Si: silicon with 1 Ga added and 3 Si removed, structure a61d09 / PBEsol / E − E_initial: -0.52 eV
hexagonal antiperovskite Ba3BiN / r2SCAN+rVV10 / density: 6.30 g/cm3 / E_compound − E_competing phases: -160 meV atom⁻¹ / energy of cohesion: 3.89 eV/atom
hexagonal WC (P-6m2), +3% biaxial strain in the (0001) plane / GGA-PBEsol / computed bandgap energy: 0.00 eV; vs measured: unstrained WC (P-6m2): band gap = 0 eV (a metal, no gap)
K2PdBr4 (P4/mmm) / GGA-PBEsol (remark: without LO-TO splitting) / highest phonon wavenumber at q = 0 (without LO–TO splitting): 258 cm^-1; vs measured: highest zone-centre phonon = 254 cm⁻¹ (powder, far-infrared spectrum)